At the r2SCAN+U shifted to the HSE06 gap level, Al1 B1 Fe2 O5 (Pbam, #55) shows an a-axis refractive index at 589 nm of 1.94, a n_b(589 nm) of 1.91 and a refractive index for 589 nm light polarised parallel to the c-axis of 1.86.

According to PBEsol, Al1 Mg2 Nb1 O6 (Fm-3m, #225) (remark: doubtful) has a harmonic average of the effective mass of holes over crystal directions of 1.401 m₀.

At the HSE06 level, Ba1 Cl1 F1 (P4/nmm, #129) shows a computed minimum direct energy gap of 6.838 eV.

According to r2SCAN+rVV10, Cs3SbTe4 (I-43m) has a computed smallest same-k valence-to-conduction gap with SOC of 0.94 eV.

According to r²SCAN, Ba3RhAg (P21/m) has a volume of 37 Å3/atom.

According to r²SCAN, In1 Pt12 Sb3 (Fmm2, #42) has a mean atoms-in-molecules (AIM) basin volume for Pt of 17.5 Å3, a mean atoms-in-molecules (AIM) basin volume for In of 12.9 Å3 and a mean atoms-in-molecules (AIM) basin volume for Sb of 15.5 Å3.

At the r2SCAN+U+rVV10 level, CoF2 (cobalt fluoride) (P-31m, #162) shows a maximum atomic magnetic moment μ_max of 2.65 Bohr magnetons, a saturation magnetic polarisation J_s of 0.34 T and a ferromagnetic stabilization energy relative to the lowest competing magnetic order of -18.2 meV per magnetic atom. In the lab, CoF2 (rutile, P42/mnm) shows an ordered moment of 2.57 μB (powder, for Co, neutron diffraction).

According to a hybrid's calculation of manganese's light (HSE06 ΔSCF on r2SCAN+U's structure, scaled to measurement), La1 Mg1 O6 Sr1 Ta1 (P21, #4) has a Mn²⁺ photoluminescence (PL) energy of 1.54 eV.

According to r²SCAN, Al2 C1 Ti6 (P-3m1, #164) (remark: the magnetic order is undecided) has a maximum atomic magnetic moment μ_max of 0.24 Bohr magnetons, a saturation magnetic polarisation J_s of 0.00 T, an absolute spin polarisation at the Fermi level of 0.00 % and a ferromagnetic stabilization energy relative to the lowest competing magnetic order of -3 meV per magnetic atom.

According to HSE06, P on the Ga site in ordered Ga0.2Al0.8P (Imm2, #44) has a (+1/+2) level relative to the valence band maximum of 1.31 eV, a (+1/+2) level's depth below the conduction band minimum of 0.96 eV, a (0/+1) level relative to the valence band maximum of 1.40 eV and a (0/+1) level's depth below the conduction band minimum of 0.87 eV.

At the r²SCAN level, La2MgIn2 (P4/mbm) shows a B_0 of 47 GPa.

At the r2SCAN+rVV10 level, a-Si0.59Sr0.24La0.17O0.945N0.487 (remark: a learned potential made the glass) shows an average Z*(La) of 3.90 e, an average Z*(N) of -2.34 e, an average Z*(O) of -2.02 e, an average Z*(Si) of 3.04 e and an average Z*(Sr) of 2.50 e.

According to r²SCAN, Ga2 Ni1 Zn1 (Cmcm, #63) has a Re(ε) at 633 nm of 7.2 and an optical dielectric constant (imaginary part, 633 nm) of 28.

According to r²SCAN, Cu1 Ga1 Mg2 Se4 (I-42m, #121) (remark: signs depend on the cell's orientation) has a r63 Pockels coefficient of 1.36 pm/V and a r41 Pockels coefficient of 0.30 pm/V.

According to r²SCAN, Ta2NbB4 (Immm) has a R at λ = 450 nm of 49 %, a R at λ = 550 nm of 49 %, a R at λ = 633 nm of 54 % and a R at λ = 650 nm of 56 %.

At the r²SCAN level, Al1 C2 N2 Ti3 (P3m1, #156) shows a volume of 11 Å3/atom.